DFT results

## Fe2VSe3 (P21/m)
r²SCAN+rVV10 results
largest spin magnetic moment in an atom-centered sphere: 3.05 Bohr magnetons

## Sc$_{4}$ZrIn$_{2}$ (No. 2)
r²SCAN results
largest spin magnetic moment in an atom-centered sphere: 0.25 Bohr magnetons

## MnPd$_{4}$Sn (No. 12)
r²SCAN results
largest spin magnetic moment in an atom-centered sphere: 4.17 Bohr magnetons

## FrCuPuSe$_{3}$ (No. 63)
r²SCAN+rVV10 results
largest spin magnetic moment in an atom-centered sphere: 4.28 Bohr magnetons
total energy of the lowest non-AM ordering minus that of the lowest AM ordering: -28 meV per magnetic atom

## Zr$_{2}$Mn$_{3}$Ru (No. 194)
r²SCAN results
largest spin magnetic moment in an atom-centered sphere: 3.20 Bohr magnetons
total energy of the lowest non-AM ordering minus that of the lowest AM ordering: -24 meV per magnetic atom

## SrFe2OSe2 (Pmmn)
r²SCAN results
largest spin magnetic moment in an atom-centered sphere: 2.97 Bohr magnetons
total energy of the lowest non-AM ordering minus that of the lowest AM ordering: -10 meV per magnetic atom
experiment: ordered moment 3.5 μB (for Fe, 10 K, neutron powder diffraction)

## Sc$_{3}$NiZn (No. 63)
r²SCAN results
largest spin magnetic moment in an atom-centered sphere: 0.27 Bohr magnetons

## C$_{10}$H$_{8}$Cl$_{2}$MnN$_{2}$ (No. 50)
r²SCAN+rVV10 results
largest spin magnetic moment in an atom-centered sphere: 4.24 Bohr magnetons

## Ag$_{2}$Be$_{2}$F$_{7}$ (No. 12)
r²SCAN results
largest spin magnetic moment in an atom-centered sphere: 0.33 Bohr magnetons

## ZnMnZrS$_{4}$ (No. 74)
r²SCAN results
largest spin magnetic moment in an atom-centered sphere: 4.27 Bohr magnetons
total energy of the lowest non-AM ordering minus that of the lowest AM ordering: -10 meV per magnetic atom

## Ti$_{8}$In$_{2}$Sb (No. 12)
r²SCAN results
largest spin magnetic moment in an atom-centered sphere: 0.88 Bohr magnetons

## TaV$_{4}$Sb$_{4}$ (No. 87)
r²SCAN results
largest spin magnetic moment in an atom-centered sphere: 1.49 Bohr magnetons
total energy of the lowest non-AM ordering minus that of the lowest AM ordering: -72 meV per magnetic atom

## ScMnSn (No. 189)
r²SCAN results
largest spin magnetic moment in an atom-centered sphere: 3.83 Bohr magnetons

## TiZnAl (Imma)
r²SCAN results
largest spin magnetic moment in an atom-centered sphere: 0.69 Bohr magnetons

## PbFe3(PO4)(SO4)(OH)6 (R3m)
r²SCAN+U results
largest spin magnetic moment in an atom-centered sphere: 4.01 Bohr magnetons

## CrRh$_{2}$Zn (No. 123)
r²SCAN results
largest spin magnetic moment in an atom-centered sphere: 2.66 Bohr magnetons

## CsHgBeF$_{6}$ (No. 5)
r²SCAN results
largest spin magnetic moment in an atom-centered sphere: 0.30 Bohr magnetons

## Ta$_{3}$Fe (No. 123)
r²SCAN results
largest spin magnetic moment in an atom-centered sphere: 1.72 Bohr magnetons

## Sr2InNpO6 (P21/c)
r²SCAN+U results
largest spin magnetic moment in an atom-centered sphere: 1.83 Bohr magnetons
total energy of the lowest non-AM ordering minus that of the lowest AM ordering: -1.3 meV per magnetic atom

## HfCo6Si4 (P-6m2)
r²SCAN results
largest spin magnetic moment in an atom-centered sphere: 0.69 Bohr magnetons

## Sr$_{3}$NiTc$_{2}$O$_{9}$ (No. 164)
r²SCAN+U results
largest spin magnetic moment in an atom-centered sphere: 1.71 Bohr magnetons

## sternbergite (AgFe2S3) (Cmce)
r²SCAN results
largest spin magnetic moment in an atom-centered sphere: 3.21 Bohr magnetons
total energy of the lowest non-AM ordering minus that of the lowest AM ordering: -12 meV per magnetic atom

## FeAu$_{3}$ (No. 123)
r²SCAN results
largest spin magnetic moment in an atom-centered sphere: 3.28 Bohr magnetons
experiment: FeAu3 (alloy, Fm-3m): ordered moment 3 μB (for Fe, SQUID magnetometry)

## TaCrPd6 (P4/mmm)
r²SCAN results
largest spin magnetic moment in an atom-centered sphere: 3.55 Bohr magnetons